DFT results

[r2SCAN meta-GGA] Cu2 Ti1 Zn1 [F4̄3m, No. 216]: reflectance (450 nm) = 36 %, reflectance (550 nm) = 46 %, reflectance (633 nm) = 45 %, reflectance (650 nm) = 46 %
[r2SCAN meta-GGA] Al4 Ge2 Ir1 Y1 [R3̄m, No. 166]: unscreened plasma energy of free electrons = 3.75 eV, least unscreened plasma energy over polarisations = 2.96 eV, lowest plasmon = 16.59 eV, sunlight absorbed by an opaque piece = 49 %, daylight through a 10 nm film = 18 %, width of hyperbolic range = 0.00 eV
[PET-OMat-S+D3(BJ) (machine-learned potential)] ceria (CeO₂): volume = 13.4 Å³/atom; vs experiment: volume 13.20 Å³/atom (diffraction)
[r2SCAN meta-GGA] B1 Pd1 Pt2 [Pnma, No. 62]: nearest neighbours (Pd–B) = 2.11 Å, nearest neighbours (Pt–B) = 2.12 Å
[r2SCAN+rVV10] C₂₀H₂₆MnN₄O₁₂S₂ [P1̄, No. 2]: elastic constant (C11) = 38.1 GPa, elastic constant (C12) = 10.6 GPa, elastic constant (C13) = 17.9 GPa, elastic constant (C22) = 44.0 GPa, elastic constant (C23) = 31.2 GPa, elastic constant (C33) = 66.9 GPa
[r2SCAN meta-GGA] Ac6ReO12 [R-3]: volume = 17.6 Å³/atom
[HSE06 hybrid DFT] Fe1 Ge1 Mo1 [F4̄3m, No. 216]: theoretical band gap = 0.55 eV
[HSE06 hybrid DFT] Ca3InN3 [P63/m], (0001) surface, 5.0 Å film: mean distance to the nearest neighbour = 2.235 Å, distance between the film's outermost nuclei = 3.074 Å, shortest distance between two atoms = 2.113 Å